For Ca, the first ionization potential is 6.11 eV. Tables give the first ionization potential of C as 11.26 eV. The first ionization potential of Hf is 6.83 eV. What is the first ionization potential of Pm? It is 5.58 eV. For No, the first ionization potential is 6.63 eV. The element Mg has a first ionization potential of 7.65 eV.